Calculated properties

1. MoNTa (space group P4/nmm): DFT-r2SCAN magnetic moment 0.00 μB/atom
2. Pd2Si (11-21) on Au (111): r2SCAN+rVV10 work of separation 2.51 J/m², shortest distance across 2.42 Å, contact potential -0.189 eV
3. Gd2S3-type Y2O3 (space group Pnma), interstitial H: DFT-HSE06 transition level above valence band (+1/-1) 3.30 eV, transition level below conduction band (+1/-1) 0.97 eV
4. Dy4Ga12Pd (space group Im-3m): DFT-r2SCAN unscreened plasma energy of free electrons 3.65 eV, lowest plasmon 14.42 eV, plasmonic quality −ε1/ε2 at 633 nm 0.15, sunlight absorbed by an opaque piece 33 %, daylight through a 10 nm film 15 %, mean interband ε2 from 800 to 2500 nm 60
5. HfAu4Al2 (space group R-3m): DFT-r2SCAN states at Fermi level with spin-orbit coupling 0.45 per eV per atom
6. Ca2MnO3 (space group P-3m1): DFT-HSE06 sizes of the largest moments within atomic spheres (Mn) 4.33 μB
7. CoCuNi (space group P3m1): DFT-r2SCAN interband ε2 (3 eV) 13, interband ε2 (5 eV) 4.4
8. AgMg2Pd8 (space group C2/m): DFT-r2SCAN unscreened plasma energy of free electrons 3.88 eV, least unscreened plasma energy over polarisations 3.66 eV, plasmonic quality −ε1/ε2 at 633 nm 0.44, sunlight absorbed by an opaque piece 35 %, daylight through a 10 nm film 26 %, width of hyperbolic range 0.00 eV
9. AuNdSrTe3 (space group Cmcm): r2SCAN+rVV10 (remark: 4f levels left out) energy above hull 30 meV/atom, density 7.19 g/cm³, formation energy with spin-orbit coupling -1.389 eV/atom
10. L12 AlCu3 (space group Pm-3m), dilute limit of Mn doping: DFT-r2SCAN (remark: it replaces Cu; with a chemical potential of -0.06 eV for the replaced atom) heat of solution from its element 0.14 eV
11. B4Fe3Ir2Y2 (space group Fmmm): r2SCAN + SOC magnetic anisotropy constant 0.51 MJ/m³, magnetic anisotropy energy 0.44 meV per magnetic atom
12. Bi2Te3-type indium(III) telluride, P = 1 GPa: HISS+SOC calculated band gap 0.00 eV [measured: In2Te3 (α, F-43m) at ambient pressure: band gap 1.2 eV (0 K)]
13. In2PtRh (space group P4/mmm): DFT-r2SCAN wavelength (dip in reflectance) 600 nm, reflectance (dip in reflectance) 41 %
14. monoclinic arsenic telluride: DFT (LDA) volume 27.0 Å³/atom [measured: volume 28.47 Å³/atom (diffraction)]
15. O48OsTi16Zn15 (space group R3): r2SCANh magnetic moment 0.00 μB/atom
16. γ(H)-Bi2MoO6: BLYP (remark: it relaxed far from the starting structure) formation energy -1.71 eV/atom
17. Bi2MgO4 (space group C2/m), H in an interstitial position, in the growth limit that most favours this defect: r2SCAN with HSE06 band edges formation energy with Fermi level in mid gap 0.14 eV
18. CNi2 (space group P-62m): DFT-HSE06 (remark: doubtful: it includes the strain energy of another functional's geometry) formation energy 0.45 eV/atom
19. potassium trifluoroargentate(II) (space group Pnma): DFT-r2SCAN bulk over shear modulus 3.27, longitudinal sound speed 4.03 km/s, transverse sound speed 1.88 km/s, mean sound speed 2.11 km/s, Debye temperature 249 K, minimum lattice thermal conductivity 0.68 W/(m K)
20. Ag2GaInSe4 (space group I-4): DFT-r2SCAN lowest optical phonon at the zone centre (negative if imaginary) 24.17 cm⁻¹, mean lattice thermal conductivity at 300 K 0.885 W/(m K), lattice thermal conductivity across the c axis at 300 K 0.924 W/(m K), lattice thermal conductivity along the c axis at 300 K 0.808 W/(m K), mean lattice thermal conductivity at 300 K with a single isotope of each element 0.887 W/(m K)
21. InLa3N4Th2 (space group P6_3/mmc): DFT-r2SCAN magnetic moment 0.11 μB/atom
22. BaHI2 (space group C2/m): r2SCAN+rVV10 energy above hull 67 meV/atom, cohesive energy 3.37 eV/atom, density 4.21 g/cm³, formation energy with spin-orbit coupling -1.493 eV/atom
23. neodymium oxytelluride (space group I4/mmm): DFT-r2SCAN (remark: 4f moments left out) magnetic moment 0.00 μB/atom
24. GeLiMgPt (space group F-43m): DFT-r2SCAN wavelength (dip in reflectance) 560 nm, reflectance (dip in reflectance) 12 %
25. rhombohedral bismuth selenide (space group R-3m), Br atom occupying a Se lattice site, 6c site (0, 0, 0.21), most favorable growth conditions for this defect: r2SCAN+rVV10 with HSE06 band edges (remark: further charges may be stable) formation energy with Fermi level in mid gap -0.08 eV
26. AsAuCa (space group I4_1md): mBEEF volume 23.0 Å³/atom
27. Ba4BiGe (space group C2/c): DFT-r2SCAN net spin moment (with spin-orbit coupling) 0.88 μB per formula unit
28. AsCuTe (space group Pnma): DFT-r2SCAN (remark: without LO-TO splitting) highest zone-center phonon 245 cm-1
29. BaCa3Pt (space group I4mm): r2SCAN+rVV10 colour CIELAB (L*) 80, colour CIELAB (a*) 0.00, colour CIELAB (b*) 8, colour CIELAB (C*) 8
30. La2Mg2Sn3 (space group C2/m): DFT-r2SCAN volume 30.2 Å³/atom
31. Ag2CdSiTe4 (space group I-42m): r2SCAN+rVV10, harmonic lowest optical phonon at Γ (negative if imaginary) by r2SCAN 25 cm⁻¹, highest phonon at Γ without the LO shift by r2SCAN 352 cm⁻¹, lowest phonon among the waves that double the cell (negative if imaginary) by r2SCAN 17 cm⁻¹, most imaginary phonon (negative, or 0 if there is none) by r2SCAN 0 cm⁻¹, top of the phonon spectrum by r2SCAN 359 cm⁻¹, mean phonon frequency by r2SCAN 125 cm⁻¹
32. AuBaGe3 (space group I4mm): DFT-HSE06 lowest optical phonon at the zone centre (negative if imaginary) 78.84 cm⁻¹